MgSc2S4 thiospinel was studied in hybrid DFT (HSE06), where its calculated minimum direct band gap equals 2.63 eV. Experimentally, it has a band gap of 3.0 eV (powder, 300 K, optical).
Mg3V2O8 (space group Cmce, #64) was studied in r²SCAN+U, where its calculated minimum direct band gap equals 3.74 eV. Experimentally, it has an optical gap of 3.85 eV (fundamental absorption boundary, optical absorption).
Sr3In2O5Br2 (space group I4/mmm, #139) was studied in hybrid DFT (HSE06), where its calculated minimum direct band gap equals 4.22 eV and its calculated Eg^SOC equals 3.22 eV.
Within hybrid DFT (HSE06), Ra2CdReO6 (space group Fm-3m) is found to have a calculated minimum direct band gap of 1.37 eV.
Li3TmAs2 (space group P-3m1) was studied in DFT (r2SCAN) (remark: 4f levels left out), where its calculated minimum direct band gap equals 1.61 eV.
Within hybrid DFT (HSE06), LaVO2(IO3)4·H2O (space group P2_1, #4) is found to have a calculated minimum direct band gap of 4.40 eV, a calculated Eg^SOC of 4.39 eV and a calculated spin-orbit-corrected direct band-gap energy of 4.39 eV.
Within hybrid DFT (HSE06), Ag6RuF12 (space group R-3, #148) is found to have a calculated minimum direct band gap of 0.20 eV.
2H-CrS2 was studied in HSE06+D3, where its calculated minimum direct band gap equals 1.08 eV, its ρ equals 3.94 g/cm3 and its formation energy with respect to competing phases equals 358 meV per atom.
Within hybrid DFT (HSE06), Al2(CN2)3 (space group R-3c) is found to have a calculated minimum direct band gap of 4.25 eV, a ρ of 2.46 g/cm3 and a formation energy with respect to competing phases of 134 meV per atom.
Within hybrid DFT (HSE06), NaMnZr2F11 (space group C2/m, #12) is found to have a calculated minimum direct band gap of 5.58 eV.
ordered Sn0.5Ge0.5Se (space group Pmn2_1, #31) was studied in hybrid DFT (HSE06), where its calculated minimum direct band gap equals 1.40 eV, its calculated Eg^SOC equals 0.91 eV and its calculated spin-orbit-corrected direct band-gap energy equals 1.38 eV.
Bi2CmO4I (space group P4/mmm) was studied in DFT (r2SCAN), where its calculated minimum direct band gap equals 0.98 eV.